## Co₃B₇O₁₃Br (space group F222, no. 22)
r2SCAN+U results
computed band gap E_g: 3.80 eV

## NaCl-type calcium telluride
B1WC results
computed band gap E_g: 2.41 eV
experiment: optical gap 4.1 eV

## Sr₄Cd₄SbAs₃F₄ (space group P4mm, no. 99)
HSE06 results
computed band gap E_g: 1.62 eV

## Sc₃Pd₂In₄ (space group P6̄, no. 174)
r²SCAN results
computed band gap E_g: 0.00 eV

## KTl₃Te₂SeS (space group P2₁, no. 4)
r2SCAN+rVV10 results
computed band gap E_g: 0.86 eV

## La₂Ga₂ZnCd (space group P3̄m1, no. 164)
HSE06 results
computed band gap E_g: 0.00 eV

## CeLuO₃ (space group Pnma, no. 62)
r2SCAN+U results
computed band gap E_g: 1.79 eV

## BaPd₃Si₂ (space group C2/m, no. 12)
HSE06 results
computed band gap E_g: 0.00 eV

## Lu2IClBr4 (space group P1)
r2SCANh+SOC results
computed band gap E_g: 4.52 eV

## (110) ZnInSn surface (space group F4̄3m, no. 216), film thickness 18.6 Å
HSE06 results
computed band gap E_g: 0.00 eV

## BaRhPuO6 (space group P-31c)
HSE06 results
computed band gap E_g: 1.76 eV

## SrFeIrSe₆ (space group P312, no. 149)
PBEsol+DMFT results
computed band gap E_g: 0.00 eV

## CaAl2TiO6 (space group C2/c)
HSE06 results
computed band gap E_g: 5.62 eV

## Ba₃Ag₂Si₂ (space group C2/m, no. 12)
HSE06 results
computed band gap E_g: 0.00 eV

## Be₂Ge (space group Fm3̄m, no. 225)
LDA+SOC results
computed band gap E_g: 0.00 eV

## K4NpPu3O8 (space group R-3m)
r²SCAN results
computed band gap E_g: 0.85 eV

## M-type gadolinium tantalate (space group C2/c, no. 15)
HSE06 results
computed band gap E_g: 5.73 eV

## Ba₅RhAu₂O (space group Cmc2₁, no. 36)
r²SCAN results
computed band gap E_g: 0.00 eV

## YRhAg₂ (space group I4/mmm, no. 139)
r²SCAN results
computed band gap E_g: 0.00 eV

## CuAl2-type AgIn₂, (110) plane strained biaxially by -1.5%
HSE06 results
computed band gap E_g: 0.00 eV
experiment: unstrained AgIn2 (C16, I4/mcm): band gap 0 eV (a metal, no gap)

## RbKN4 (space group C2/m), (010) surface, 6.7 Å film
SOGGA results
computed band gap E_g: 0.00 eV

## cobaltic sulfate (Co₂(SO₄)₃) (space group P1̄, no. 2)
HSE06 results
computed band gap E_g: 2.54 eV

## Ni₃IrSi₈ (space group Pm3̄m, no. 221)
r²SCAN results
computed band gap E_g: 0.00 eV

## KRhO₂ (space group P6₃/mmc, no. 194)
HSE06 results
computed band gap E_g: 3.23 eV

## Fe2IrPd2Pt2 (space group C2/m)
r²SCAN results
computed band gap E_g: 0.00 eV

## BaHfAsPO₈ (space group Cm, no. 8), (100) plane strained biaxially by +1.6%
B3LYP results
computed band gap E_g: 6.63 eV

## chalcopyrite MgSiAs2 (space group I-42d), at 1 GPa
B1WC results
computed band gap E_g: 1.85 eV
experiment: MgSiAs2 (I-42d) at ambient pressure: band gap 1.83 eV

## BaCaSiO₄ (space group P3m1, no. 156)
HSE06 results
computed band gap E_g: 6.01 eV

## (100) YIrZn surface (space group Cmcm, no. 63), film thickness 8.3 Å
r2SCAN+SOC results
computed band gap E_g: 0.00 eV

## Ta3Ga2 (space group P4/mbm)
r²SCAN results
computed band gap E_g: 0.00 eV

## Ta6CrRu (space group I4/mmm)
HSE06 results
computed band gap E_g: 0.00 eV

## Cd₃ZnO₄ (space group Pm, no. 6), sheared by +3.6% between the [001] and [010] axes
HSE06 results
computed band gap E_g: 1.07 eV
experiment: unstrained Cd3ZnO4 (alloy, Fm-3m): optical gap 2.8 eV